Task: estimate the HISS result for CaMnF6 (space group R-3) (+0.5% biaxial strain in the (0001) plane).
Answer: calculated electronic band gap 6.8 eV

Task: estimate the r²SCAN result for Sr7Ir4O19 (space group P-1).
Answer: Pugh's ductility index (B/G) 1.91, longitudinal speed of sound 5.08 km/s, transverse speed of sound 2.82 km/s, mean acoustic wave velocity 3.14 km/s, Debye temperature TD 397 K and lower limit of lattice thermal conductivity 1.1 W/(m·K)

Q: What does r²SCAN give for Hg3BeS4 (space group I-42m)?
A: The band gap Eg neglecting spin-orbit coupling (r2SCAN) is 0.79 eV.

Task: estimate the r2SCAN+rVV10 with HSE06 band edges result for Fd-3m C(111) on Pnma GeSe(100).
Answer: barrier height for holes going from C to GeSe -0.37 eV and barrier height for electrons going from GeSe to C 3.60 eV

Q: What does r²SCAN give for MoB on Ge(001)?
A: The interface energy is 1.88 J m-2.

Task: estimate the r²SCAN result for ZrPdP (space group Pnma).
Answer: mean Zr Bader volume 13.8 Å3, mean Pd Bader volume 16.6 Å3 and mean P Bader volume 17.4 Å3

Experiment gives CuV2O6 (P-1) an ordered moment of 0.72 μB (for Cu, assuming one of two possible magnetic structures, extrapolated to 0 K, by neutron diffraction, on a powder).
Q: What does PBEsol+U give for CuV2O6 (space group P-1) (-2.4% biaxial strain in the (001) plane, other dimensions held)?
A: The highest spin magnetic moment among all atomic sites is 0.674 μ_B.

When C28H24N2O4S4 (P-1) at ambient pressure is measured, the volume is 10.78 Å³/atom (296 K, diffraction).
Task: estimate the rVV10 result for C28H24N2O4S4 (space group P-1) (at 1.5 GPa) (remark: doubtful: the cell isn't fully relaxed).
Answer: V/N 9 Å³/atom

Q: What does r²SCAN give for CaScPt2Al (space group I-4m2)?
A: The shear modulus of elasticity is 27.8 GPa, the Young's modulus E is 76.6 GPa, the negative ratio of transverse to axial strain is 0.38, the mass density is 8.17 g/cm3, the bulk modulus is 101 GPa and the universal elastic anisotropy index is 0.85.

Task: estimate the r2SCAN+rVV10 result for a neutral vacancy on the copper sublattice (V_Cu) (14-fold site) in Zr2PdNiCu2Ga2 (space group P-4m2) (32-atom cell, from the pure elements).
Answer: defect formation enthalpy ΔHf 0.2 eV

Experimentally, KCl (Fm-3m) has a = 6.295 Å.
Task: estimate the RPBE result for KCl.
Answer: lattice parameter a 6.582 angstrom

Task: estimate the r²SCAN result for YRh2Au (space group P4/mmm).
Answer: abs(m_spin) on Rh (SOC) 0.43 μ_B and total spin magnetic moment with spin-orbit coupling 0.82 μB per formula unit

Q: What does r²SCAN give for α-Sn2P2O7 (space group P21/c)?
A: The orientationally averaged effective hole mass (harmonic average) is 1.320 m₀.

Q: What does r2SCAN+rVV10 give for C32H30Fe2N4O2 (space group P-1)?
A: The electron density-of-states effective mass is 13 m₀, the electron effective density of states (Nc) at 300 K is 1.2e+21 cm⁻³, the energy separation between the two lowest conduction bands is 0.01 eV, the density of states effective mass of holes is 21 m₀, the hole effective density of states (Nv) at 300 K is 2.4e+21 cm⁻³ and the valence-band separation Ev1 − Ev2 is 0.00 eV.

Q: What does r²SCAN give for MgZr2Pt (space group P4mm)?
A: The D(EF) is 0.47 per eV per atom.

Q: What does r2SCAN+rVV10 give for KLi2SbCl6 (space group R-3)?
A: The hole effective mass mh* in the (001) plane is 4.0 m₀ and the effective hole mass along the crystallographic c axis is 26 m₀.

Task: estimate the r²SCAN result for AgPN2 (space group I-42d).
Answer: lowest zone-centre optic mode frequency (negative when imaginary) 97.23 1/cm, average high-frequency dielectric constant 5.516, directionally averaged long-wavelength refractive index 2.349 and birefringence (ne − no) -0.056

Q: What does HSE06 give for CdSiAsP (space group P-4) (2 + 2 superlattice)?
A: The ΔEf is -0.2 eV atom⁻¹.

Task: estimate the r²SCAN result for CaLa2PdO6 (space group P21/c) (at 300 K).
Answer: lattice component of thermal conductivity (κl) 3.2 W/(m·K), lattice contribution to thermal conductivity in the isotopically pure limit 3.2 W/(m·K), lattice thermal conductivity including grain-boundary scattering (100 nm grains) 2.3 W/(m·K), lattice thermal diffusivity (D_lat) 1.3 mm²/s, CV 2.46 MJ/(m³ K) and heat-capacity-weighted anharmonic linewidth-to-frequency ratio in percent 2.7

Task: estimate the r²SCAN result for Hf3ZrCN3 (space group Pm-3m).
Answer: lattice parameter a 4.561 angstrom, mass density 11.91 g/cm3 and avg. NN distance rNN 2.280 angstrom

Task: estimate the MS-PBEl result for Al2Ga3N3As2 (space group C2).
Answer: orientationally averaged effective hole mass (harmonic average) 1.441 m₀ and enthalpy of mixing ΔH_mix from the C2 end members Ga5N3As2 and Al5N3As2 20.49 meV atom⁻¹

Q: What does r²SCAN give for Y3Pt2Ga9 (space group Immm)?
A: The shear modulus of elasticity is 59.7 GPa, the Young's modulus E is 149 GPa, the negative ratio of transverse to axial strain is 0.25, the mass density is 8.33 g/cm3, the bulk modulus is 97.6 GPa and the universal elastic anisotropy index is 0.40.

Task: estimate the r²SCAN result for Ba6CuAg (space group P-31c).
Answer: energy of cohesion 2.40 eV atom⁻¹ and mass density 3.83 g/cm3

Q: What does r²SCAN give for Sc3RuIn (space group Fmmm) (remark: metallic, and in good metals electrons carry most of the heat)?
A: The Pugh's ductility index (B/G) is 4.68, the longitudinal speed of sound is 4.29 km/s, the transverse speed of sound is 1.75 km/s, the mean acoustic wave velocity is 1.98 km/s, the Debye temperature TD is 213 K and the lower limit of lattice thermal conductivity is 0.56 W/(m·K).